First-principles data

AsBIn₃P₃ [No. 160] by SOGGA -> cell volume per atom 22.3 Å³/atom
Mg2Zn2SSe3 [P3m1] by DFT-PBEsol -> cell volume per atom 23.3 Å³/atom
AuBaCuF₆ [No. 5] by r²SCAN+D3(BJ) -> cell volume per atom 15.5 Å³/atom
Bi₂GaTe [No. 123] by r²SCAN+rVV10 -> cell volume per atom 30.3 Å³/atom
TiNbPd8 [P4/m], at 6 GPa by DFT-HSE06 -> cell volume per atom 14.6 Å³/atom
TeSe2 [C2] by PET-MAD-S 1.6+D3(BJ) (machine-learned potential) (remark: doubtful: it relaxed to a cell whose proportions differ from the given one's by over 8%) -> cell volume per atom 28.9 Å³/atom
PtSi [No. 129] by HSEsol+SOC -> cell volume per atom 14.0 Å³/atom [observed: PtSi (Pnma): volume = 14.95 Å³/atom (diffraction)]
SSeTe₂Zn₄ [No. 156] by DFT-PBEsol -> cell volume per atom 24.3 Å³/atom
BaCuFSe [No. 129] by vdW-DF2 -> cell volume per atom 22.6 Å³/atom
AsGa₃N₂ [No. 119] by DFT-r2SCAN -> cell volume per atom 14.6 Å³/atom
Al₂InN₄Sc [No. 12] by PET-OMat-S (machine-learned potential) -> cell volume per atom 10.3 Å³/atom
MoTa₂Ti [No. 123] by DFT-r2SCAN -> cell volume per atom 17.2 Å³/atom